1. alpha-LiNbWO6: r2SCAN, of the electrons alone, at long wavelengths refr. index 2.229, birefringence magnitude 0.262
2. 3 µm thick, 1×10¹⁶ cm⁻³ doped wurtzite AlN drift region: PBE electron-phonon scattering with PBE bands corrected to HSE06, in an energy-diffusion equation v_drift of electrons at breakdown 0.745 10⁷ cm/s
3. tetragonal strontium hafnium oxide: r2SCANh computed band gap E_g 5.57 eV [measured: SrHfO3 (cubic perovskite, Pm-3m): band gap = 6.1 eV]
4. ScTiWReC4 in #156: r2SCAN computed band gap E_g 0.00 eV
5. α-diboron trioxide in #152: r2SCAN, quasi-harmonic to first order mean linear thermal expansion coefficient at 300 K from r2SCAN 14.4 ppm/K, r²SCAN mean coefficient of linear thermal expansion (CLTE) between 300 and 1000 K 15.8 ppm/K, mode-averaged Grüneisen parameter at 300 K calculated with the r²SCAN functional 0.78, (∂P/∂T)_V at 300 K (r2SCAN) 1.73 MPa/K [measured: B2O3 (amorphous): linear thermal expansion coefficient = 15.1 10⁻⁶/K, Grüneisen parameter = 0.35 (293 K)]
6. Mg4AlPS4 in #82: r2SCAN atomic volume 22.5 Å³/atom
7. Li4FeAs2 in Pma2: r2SCAN, averaged at 300 K average hole effective mass 0.73 m0
8. Si9Sb in #164: HSE06 computed minimum direct energy gap 1.85 eV
9. Cs2Se3 in #36: r2SCAN+rVV10 K_0 15 GPa
10. L12 TaCo3, [001] axis strained uniaxially by -1%: EAM (force field) atomic volume 12.3 Å³/atom [measured: unstrained TaCo3 (Pm-3m): volume = 12.36 Å³/atom (diffraction)]
11. boron nitride (BN) in #216, [110] axis strained uniaxially by +1.2%: PBEsol electron effective mass m* 0.38 m0
12. AlGaCl6 in C2, sheet, 2 layers: PBE+D3(BJ) cleavage energy 0.19 J/m2
13. RbLuHfO4 in #10: r2SCAN+rVV10 net magnetization 0.00 μB/atom
14. CaGa2O4 in P21/c: r2SCAN E_f -2.46 eV/atom
15. Rb2AuInI6 in #1: r2SCAN+rVV10 calculated density 4.69 g cm⁻³, energy relative to the most stable decomposition products 44 meV atom⁻¹, atomization energy per atom 2.59 eV/atom
16. disilver sulfide (Ag2S) in #63: r2SCAN+rVV10 calculated density 7.09 g cm⁻³, energy relative to the most stable decomposition products -46 meV atom⁻¹, atomization energy per atom 3.25 eV/atom [measured: Ag2S (P21/c): density = 7.3 g/cm³ (293 to 298 K), cohesive energy = 3.03 eV per atom (heats of formation)]